* CrIr3 (Pm-3m), biaxially strained by +0.75% in the (110) plane: PET-OMat-S (machine-learned potential) wavenumber of the lowest-lying optical phonon at the Brillouin zone centre (negative if imaginary) 105.4 cm^-1
* C4H14F6N2O6P2U2 (P2_1/c): r2SCAN+rVV10 C11 97.4 GPa, C12 37.7 GPa, C13 39.4 GPa, C22 69.4 GPa, C23 23.0 GPa, C33 63.1 GPa
* K3Ce2PuTe6 (C2/m): r2SCAN+rVV10 electron effective mass along the b axis 22 m₀
* Bi2CuTiS5 (Cmc2_1): r2SCAN+rVV10 on-site magnetic moment m_Ti 0.28 Bohr magnetons
* Cu2SiTe3(021) surface (Cc), Cu-terminated, with Te, Cu, Te and Cu beneath, from the bulk band edges: r2SCAN+rVV10 surface electron affinity χ 4.45 eV
* La3CoGa3Ge2 (P-62m): r2SCAN meta-GGA saturation magnetisation μ_0M_s 0.035 T, spin polarisation at the Fermi level 18 %
* VP2O7 (C2/c): r2SCAN+U antiferromagnetic transition temperature 1.2 K, mean-field estimate of the ordering temperature 2.1 K, paramagnetic Curie–Weiss temperature -0.75 K, spin-wave bandwidth 1.4 meV, max. magnon speed 0.54 km s⁻¹, magnon velocity (minimum) 0.23 km s⁻¹ [lab value: Néel temperature = 1.93 K (from the ³¹P NMR relaxation rate, on a polycrystal)]
* RaV2O5 (Pmmn): r2SCAN+U convex hull distance ΔE_hull 48 meV/atom, D_calc 5.61 g/cm^3, formation energy E_f calculated with spin–orbit coupling (SOC) -2.736 eV atom⁻¹
* V3Al (Pm-3n), Nb substituting for Al, 12.5% Nb: r2SCAN meta-GGA lattice parameter a 4.793 Å, average bond length at the dopant site (12 nearest neighbors) 2.717 Å, atomic volume change ΔΩ/Ω0 0.656 %
* LaY2Ru2 (P4/mbm), 99Ru Mössbauer spectrum: r2SCAN meta-GGA δIS (Ru, rel. to Ru metal) -0.04 mm/s, Ru quadrupole coupling constant -0.39 mm/s, principal EFG component Vzz at the Ru site -5.02 ×10²¹ V/m², EFG asymmetry parameter η at the Ru site 0.47
* Sc3Ir3Ge2Si (P31m), Pt on the Ir site, 1 out of 9: r2SCAN-L electronic density of states near the Fermi level (within about 0.4 eV) 0.359 states/eV per atom
* amorphous Si0.595N0.405:H (16 at.% H, density 2.310 g/cm³): r2SCAN+rVV10 (remark: a learned potential made the glass) harmonic specific heat at 500 K 1.01 kJ/(kg K), harmonic specific heat at 600 K 1.08 kJ/(kg K)
* LiNaBi2Se4 (P2/m): r2SCAN meta-GGA computed VBM–CBM gap 1.45 eV
* V8MnAl (P4/m): r2SCAN meta-GGA average volume per atom 13.5 Å³ per atom
* Ba5Si2N6 (P2_12_12_1), O on the N site, Wyckoff 4a, (x, y, z) = (0.14, 0.56, 0.56), μi fixed by the compound's decomposition products: r2SCAN with HSE06 band edges E_form at the VBM (q = +1) -0.93 eV
* D88 Ti5Si3(10-10)/rhombohedral AlF3(01-12): r2SCAN+rVV10 shortest distance across the interface 1.99 Å, dipole-induced potential shift at the interface -2.08 eV
* Pd3BiP (Imma): r2SCAN meta-GGA P 3p orbital occupancy per atom 3.6, normalized first moment of the occupied P 3p projected density of states about EF -4.69 eV
* CaRh4Bi12 (Im-3): r2SCAN meta-GGA shear modulus μ 34 GPa, elastic modulus 90 GPa
* ordered NbOI0.5Br1.5 (P1): CHGNet 0.3.0+D3(BJ) (machine-learned potential) wavenumber of the lowest-lying optical phonon at the Brillouin zone centre (negative if imaginary) 24.11 cm^-1
* OsC3O3I2 (C2/m): r2SCAN+rVV10 C44 3.3 GPa, C55 9.2 GPa, C66 6.8 GPa, C15 0.1 GPa, C25 -0.2 GPa, C35 -1.2 GPa
* PbTiF6 (Fm-3m), +3% [001] uniaxial strain: MACE-MPA-0+D3(BJ) (machine-learned potential) average volume per atom 21.3 Å³ per atom
* ZrNi4In (F-43m): r2SCAN meta-GGA incompressibility 180 GPa
* TiAu4(231) surface (I4/m): r2SCAN meta-GGA specific surface energy 1.28 J m-2
* LaYNiIr (Amm2): r2SCAN meta-GGA density of states at the Fermi level with spin-orbit coupling 0.61 per eV per atom, cohesive energy with SOC 5.29 eV atom⁻¹
* amorphous In-Si-O (cation ratio In:Si = 84:16): r2SCAN with HSE06's shift (remark: a learned potential made the glass) index of refraction (n) for 633 nm light 2.015
* gallium monosulfide (P-6m2), O on the S site, Wyckoff position 2i (2/3, 1/3, 0.15), at the chemical potential limit that most favours the defect: r2SCAN+rVV10 with HSE06 band edges E_form at the VBM (q = 0) 0.70 eV, E_form at the VBM (q = -1) 3.20 eV
* Mg4PdZn2 (R-3m): r2SCAN meta-GGA principal EFG component Vzz at the Pd site 1.30 ×10²¹ V/m², EFG asymmetry parameter η at the Pd site 0.00, absolute value of the nuclear quadrupole coupling constant of palladium 20.7 MHz, Pd NQR frequency ν_NQR (highest line) 6.20 MHz, principal EFG component Vzz at the Zn site -0.40 ×10²¹ V/m², EFG asymmetry parameter η at the Zn site 0.00
* C16H8Br2N2 (Cc): r2SCAN+rVV10 m*_DOS (electrons) 17 m₀, CB effective density of states at 300 K 1.7e+21 per cm³, energy separation between the two lowest conduction bands 0.00 eV, effective mass of holes 8.3 m₀, valence-band density-of-states effective mass 8.2 m₀, effective density of states at the valence band edge at 300 K 5.8e+20 per cm³
* NaCa2PuS4 (P2/m): r2SCAN meta-GGA convex hull distance ΔE_hull 32 meV/atom, cohesion energy 4.71 eV atom⁻¹, D_calc 4.24 g/cm^3, formation energy E_f calculated with spin–orbit coupling (SOC) -2.158 eV atom⁻¹
* MoAlB MAB phase: r2SCAN meta-GGA λ 0.220, 300 K electron mean free path 12.34 nm
* Ba4RhO6 (R-3c): r2SCAN meta-GGA (remark: may be too low, without LO-TO splitting) max. phonon frequency 511 cm^-1
* Ca2Fe(PO4)2·4H2O (P-1): r2SCAN+U computed minimum direct band gap 3.83 eV